GaAl2N3 in I-4m2 (+2.4% uniaxial strain along [100]) was studied in HSE06+BSE, where its index of refraction at 589 nm (excitons included) equals 2.294. Experimentally, GaAl2N3 (alloy, P63mc) has a refractive index of 2.176 (film, in the basal plane, prism coupling at 632.8 nm).

A (1 0 0)-oriented surface of rock-salt AlN was studied in r2SCAN+rVV10, where its surface χ (semilocal DFT) equals -1.05 eV and its surface ionisation potential from a semi-local functional equals 4.80 eV. Measurements on AlN (P63mc) find a surface electron affinity of 1.9 eV and a surface ionisation energy of 9.5 eV (air-exposed epitaxial film, unchanged after sputter and anneal, synchrotron ARUPS).

Within r2SCAN shifted to the HSE06 gap, RbBeRhSe3 in Cmcm is found to have a calculated E_onset − E_g of 0.01 eV, a photon energy hν at the 10 per micron onset of direct absorption of 1.04 eV, a direct absorption coefficient at 589 nm of 22 per μm and a η_max of an ideal 0.5 μm thick solar cell (direct transitions only) of 31.3 %.

Within DFT (r2SCAN), monoclinic BaZrSiO5 in C2/c is found to have an average Bader volume of Ba of 23.5 Å³, an average Bader volume of Zr of 10.2 Å³, an average Bader volume of Si of 2.9 Å³ and an average Bader volume of O of 15.7 Å³.

Within DFT (r2SCAN), orthorhombic Na2W2O7 in Cmc21 is found to have an E_above_hull of 9 meV per atom, a cohesive energy (E_coh) of 5.78 eV/atom, a mass density of 6.32 g/cm^3 and a formation energy with SOC of -2.318 eV/atom. Experiment gives Na2W2O7 (Cmce) a formation enthalpy of -574.8 kcal/mol (298 K).

Within r2SCAN with HSE06 band edges, interstitial Ga in orthorhombic LaGaO3 in Pnma (in the growth that favours it most) (remark: further charges may be stable) is found to have a formation energy for E_F in the middle of the band gap of 4.73 eV.

tetragonal YGa2Si in P4/mmm was studied in DFT (r2SCAN), where its imaginary dielectric function ε_2 (interband only) at 3 eV equals 14 and its imaginary dielectric function ε_2 (interband only) at 5 eV equals 6.2.

Within DFT (r2SCAN), rhombohedral Mg4Au3 in R-3m is found to have an unscreened plasma frequency of 5.65 eV, an rms electron group velocity at E_F of 9.64 ×10⁵ m/s, a ρλ of 15.8 ×10⁻¹⁶ Ω m², a smallest principal plasma frequency of 4.36 eV, a largest intraband plasma frequency of 6.20 eV and a resistivity × MFP along the best axis of 13.5 ×10⁻¹⁶ Ω m².